At the r2SCAN level, Cr2RhTe4 (space group Fdd2) shows a volume of 24.1 Å³/atom.
According to PBEsol, In3Ga5As8 (space group R3m) (at 1 GPa) has a volume of 24.4 Å³/atom.
According to r2SCAN, iron trigallide (space group P42/mnm) (+0.75% uniaxial strain along [100]) has a volume of 15.6 Å³/atom. Measurements on unstrained FeGa3 (P42/mnm) find a volume of 16.07 Å³/atom (diffraction).
At the HISS level, La4RuIrAg2 (space group Pm) shows a volume of 27.2 Å³/atom.
According to r2SCAN+U, NaV3O7 (space group Pmn21) has a volume of 12.5 Å³/atom.
At the r2SCAN level, Be2CdSe2Te2Zn (space group Pmm2) shows a volume of 24.0 Å³/atom.
At the r2SCAN level, ErGeNaO4 (space group Pnma) shows a volume of 13.5 Å³/atom.
According to r2SCAN+rVV10, PbTe2Zn (space group P3m1) has a volume of 34.3 Å³/atom.
According to PBEsol, Co3CuTi4 (space group Pmmm) has a volume of 13.0 Å³/atom.
According to r2SCAN, ErFe6Sn6 (space group Cmcm) has a volume of 17.4 Å³/atom. Measurements on ErFe6Sn6 (Cmcm) find a volume of 17.15 Å³/atom (diffraction).
At the r2SCAN level, 2H-silver aluminium oxide shows a volume of 11.0 Å³/atom. In experiments on it, the volume is 11.09 Å³/atom (diffraction).
According to MACE-MPA-0 (machine-learned potential), AgSb3Sn2 (space group Cm) has a volume of 34.7 Å³/atom.
According to r2SCAN, MnCmSe3 (space group Cmcm) has a volume of 22.6 Å³/atom.
According to MACE-MPA-0 (machine-learned potential), Al3CuGa2O8 (space group Imm2) has a volume of 10.0 Å³/atom.
At the r2SCAN+rVV10 level, CoLa2Se (space group Cmcm) shows a volume of 27.3 Å³/atom.
According to SevenNet-l3i5 (machine-learned potential), Cu2O5Pb3 (space group Immm) has a volume of 14.9 Å³/atom.